According to HSE06+D3(BJ), phosphorus (P2/m) (under uniaxial strain of +1% in the [010] direction) has a volume per atom of 18 Å3/atom. As measured, unstrained P (Cmce) has a volume of 19.03 Å³/atom (293 K, diffraction).

According to r2SCAN meta-GGA, chalcopyrite copper aluminum disulfide (I-42d) has a magnetic moment per atom of 0.0 μ_B/atom.

According to r²SCAN+rVV10, Zr6MnSnPb (P-6) has a volume per atom of 22 Å3/atom.

According to r²SCAN with HSE06 band edges, Se vacancy in CuBeGaSe3 (Cm) (site 2a at 0.49 0 0.73, in the growth that favours it most) has a defect formation energy at the valence band maximum (q = 0) of 1.82 eV, a defect formation energy at the valence band maximum (q = -1) of 3.05 eV, a defect formation energy at the valence band maximum (q = -2) of 4.61 eV and a defect formation energy at the valence band maximum (q = -3) of 6.82 eV.

At the r²SCAN with HSE06 band edges level, a copper monovacancy in CuGaSeS (I2_12_12_1) (under the most favorable growth conditions for the defect) shows a defect formation energy at the valence band maximum (q = 0) of 0.56 eV and a defect formation energy at the valence band maximum (q = -1) of 0.62 eV.

At the HSE06 hybrid DFT level, Bi2NiMnO6 (C2/c) shows a max abs(m) in Mn atomic spheres of 2.72 μ_B and a max abs(m) in Ni atomic spheres of 1.69 μ_B.

At the r²SCAN shifted to the HSE06 gap level, Cs3Mo2O8H (C2/m) shows an E_onset (direct absorption, α = 1/μm) of 5.92 eV, a computed energy difference ΔE (absorption onset minus band gap) of 0.10 eV, an E_onset (direct absorption, α = 10/μm) of 5.98 eV, a direct absorption coefficient at 589 nm of 0.00 per μm and a theoretical maximum power conversion efficiency of a 0.5 μm thick solar cell from direct absorption of 0.0 %.

At the r²SCAN+rVV10 level, BaSnS3 (Cmcm) shows a m_e*[100] of 0.16 m₀, a b-axis electron effective mass of 0.23 m₀ and a conduction-band effective mass along c of 0.30 m₀.

At the r2SCAN meta-GGA level, MgFeB14 (Imma) shows a mean net atomic charge of Mg from Bader analysis of 1.72 e, a mean net atomic charge of Fe from Bader analysis of 0.93 e and a mean net atomic charge of B from Bader analysis of -0.19 e.

According to r2SCAN meta-GGA, MgPdAs (P4/nmm) has a mean atoms-in-molecules (AIM) basin volume for Mg of 6.3 Å³, a mean atoms-in-molecules (AIM) basin volume for Pd of 18.9 Å³ and a mean atoms-in-molecules (AIM) basin volume for As of 27.8 Å³.

At the r²SCAN+rVV10 level, AsTeAt (P3m1) shows a m_e* (∥ ab) of 0.21 m₀ and a conduction-band effective mass along c of 0.39 m₀.

At the r²SCAN+rVV10 level, a cubic Ir(100)/orthorhombic Hf3AlN(001) junction shows an interface separation energy of 6.27 J m-2, a d_min (film–substrate) of 2.43 angstrom and a work function of Ir minus that of Hf3AlN of 1.71 eV.

According to r2SCAN meta-GGA, Zr2Cu2Ga (Immm) has a paramagnetic Curie–Weiss temperature of 169 K.

According to HSE06 + SOC, p-type transport in wurtzite-stannite Cu2MgSiS4 has a Seebeck coefficient S at T = 900 K and doping concentration 1e+18 cm⁻³ of 734 uV/K, a Seebeck coefficient S at T = 900 K and doping concentration 1e+19 cm⁻³ of 536 uV/K, a Seebeck coefficient S at T = 900 K and doping concentration 1e+20 cm⁻³ of 342 uV/K and a Seebeck coefficient S at T = 900 K and doping concentration 1e+21 cm⁻³ of 173 uV/K.

According to r2SCAN meta-GGA, Ca4RuN4 (P-1) has a computed direct gap E_g^dir of 0.34 eV.

According to r²SCAN shifted to the HSE06 gap + SOC, Rb2TlBiO4 (I-4) has a computed energy difference ΔE (absorption onset minus band gap) of 0.48 eV, an E_onset (direct absorption, α = 10/μm) of 2.19 eV, a direct absorption coefficient at 589 nm of 0.00 per μm and a theoretical maximum power conversion efficiency of a 0.5 μm thick solar cell from direct absorption of 14.5 %.

According to r²SCAN+U, lithium iron(III) pyrophosphate (P2_1) has a principal EFG component V_zz at the Li site of 0.16 ×10²¹ V/m², an asymmetry parameter of the electric field gradient at Li of 0.57, a Li quadrupolar coupling constant C_Q (absolute value) of 0.155 MHz, a highest-frequency Li NQR line of 0.081 MHz, a principal EFG component V_zz at the Fe site of 1.81 ×10²¹ V/m² and an asymmetry parameter of the electric field gradient at Fe of 0.11.

According to r2SCAN meta-GGA, MgCoSn (P4/nmm) has a (ρλ)_max (worst transport axis) of 37.5 ×10⁻¹⁶ Ω m².

At the r2SCAN meta-GGA level, La2Al2GeS8 (Cmc2_1) (600 K) shows a κ_L along a of 1.3 W/m·K, a lattice thermal conductivity κ_l in the b direction of 1.2 W/m·K and a κ_L,c of 0.76 W/m·K.

According to PBEsol+DMFT, Zr2Fe2In (P4/mbm) has a largest long-lived d-shell local moment in the paramagnetic state of 0.893 μ_B and a maximum equal-time d-shell moment of 1.928 μ_B.

According to r2SCAN meta-GGA, Au2Al2SeS3 (P1) has a hole effective mass (harmonic mean over directions) of 0.396 m₀, a maximum zone-centre vibrational frequency of the computational cell of 430.6 cm^-1 and an energy relative to the composition-weighted average of AuAlS2 and AuAlSe2 in their P2/c forms of 8.248 meV per atom.

According to HSE06 hybrid DFT, CdAu2GeS4 (Pna2_1) has a computed direct gap E_g^dir of 2.92 eV.

At the optB88-vdW level, Pb4Hg2Se4TeS (Cm) shows a volume per atom of 36 Å3/atom.

At the r2SCAN meta-GGA level, La2NTeF (I-4m2) (300 K) shows a cubic anharmonic force as a percentage of the harmonic force at classical thermal displacements of 15, a 4ph percentage of the scattering rate of heat-carrying modes of 13 and a Wigner coherence term as a percentage of total κ_L of 3.